First-principles data

HSE06 gives a Sc atom occupying a Zn lattice site in tetragonal Zn₂SiO₄ in I4̄2d (1-in-8 replacement) a calculated largest E_g near the Fermi energy of 4.387 eV and a calculated HOMO-LUMO gap of 0.000 eV. As measured, undoped Zn2SiO4 (willemite, R-3) has a band gap of 5.4 eV.

HSE06 gives Ni at a substitutional site in diamond (C) (1-in-54 replacement) (remark: doubtful) a calculated largest E_g near the Fermi energy of 1.927 eV, a total magnetization of the cell of 0.250 μB and a largest on-site spin moment of 0.133 μB. Measurements on undoped C (diamond, Fd-3m) find a band gap of 5.5 eV (300 K).

HSE06 predicts that an In atom occupying a Hg lattice site in tetragonal silver mercury aluminum selenide (AgHg₂AlSe₄) in I4̄2m (1-in-8 replacement) has a calculated largest E_g near the Fermi energy of 0.867 eV and a calculated HOMO-LUMO gap of 0.000 eV.

HSE06 predicts that an As atom occupying a Te lattice site (site 1 of 3) in tetragonal magnesium cadmium telluride (MgCd₅Te₆) in P4̄m2 (1-in-12 replacement) has a calculated largest E_g near the Fermi energy of 1.491 eV and a calculated HOMO-LUMO gap of 0.000 eV.

HSE06+D3(BJ) predicts that a Se atom occupying a Te lattice site (site 1 of 3) in monoclinic Mo₄S₅Te₃ in Pm (1-in-6 replacement) has a calculated largest E_g near the Fermi energy of 0.991 eV and a calculated HOMO-LUMO gap of 0.991 eV.

HSE06 predicts that a 2D form of Hf₂SSe₃ has a calculated largest E_g near the Fermi energy of 1.495 eV and a calculated HOMO-LUMO gap of 1.495 eV.

HSE06 predicts that a Te atom occupying a Se lattice site (site 2 of 2) in trigonal rubidium selenide (RbSe) in P31m (1-in-18 replacement) has a calculated largest E_g near the Fermi energy of 1.891 eV and a calculated HOMO-LUMO gap of 1.891 eV.

r2SCANh predicts that stannite Ag2CdGeSe4 in I-42m has a calculated largest E_g near the Fermi energy of 0.924 eV and a calculated HOMO-LUMO gap of 0.924 eV.

HSE06 predicts that N substituting for O (1-fold site) in Sn3PO4F3 in P1 (1 in 12) has a calculated largest E_g near the Fermi energy of 2.664 eV, a calculated HOMO-LUMO gap of 1.705 eV, a total magnetization of the cell of 1 μB and a largest on-site spin moment of 0.173 μB. As measured, undoped Sn3PO4F3 (R3) has a band gap of 4.31 eV (powder, 295 K, diffuse reflectance).

HISS predicts that a P atom occupying a S lattice site in tetragonal silver copper titanium sulfide (Ag₂Cu₂TiS₄) in I4̄2m (1-in-16 replacement) has a calculated largest E_g near the Fermi energy of 1.630 eV, a calculated HOMO-LUMO gap of 0.690 eV, a total magnetization of the cell of 1 μB and a largest on-site spin moment of 0.243 μB.

r2SCAN0 gives a Pt atom occupying a Cu lattice site in chalcopyrite CuBSe₂ (1-in-10 replacement) (remark: doubtful) a calculated largest E_g near the Fermi energy of 1.679 eV.

PBEsol0 gives tetragonal AgAlSiTe₄ in I4̄ a calculated largest E_g near the Fermi energy of 2.524 eV and a calculated HOMO-LUMO gap of 2.524 eV.

MS-B86bl predicts that S substituting for Se (site 3 of 5) in Hf2Zr3Se10 in P-1 (1 in 20) has a calculated largest E_g near the Fermi energy of 0.579 eV and a calculated HOMO-LUMO gap of 0.579 eV.

HSE06 gives a neutral O-site vacancy (site 5 of 5) in triclinic H₂InPO₅ in P1̄ (periodic cell with 36 atoms) a calculated largest E_g near the Fermi energy of 4.750 eV and a calculated HOMO-LUMO gap of 4.750 eV.

PBEsol0 gives a Pb atom occupying a Sn lattice site in tetragonal copper mercury tin sulfide (Cu₂HgSnS₄) in I4̄2m (1-in-4 replacement) a calculated largest E_g near the Fermi energy of 0.852 eV and a calculated HOMO-LUMO gap of 0.852 eV. In the lab, undoped Cu2HgSnS4 (I-42m) shows a band gap of 0.83 eV (powder, UV/Vis/NIR diffuse reflectance).

TASK gives Nb substituting for Ta in TaAt4 in C2/m (25% Nb) a calculated largest E_g near the Fermi energy of 0.570 eV and a calculated HOMO-LUMO gap of 0.570 eV.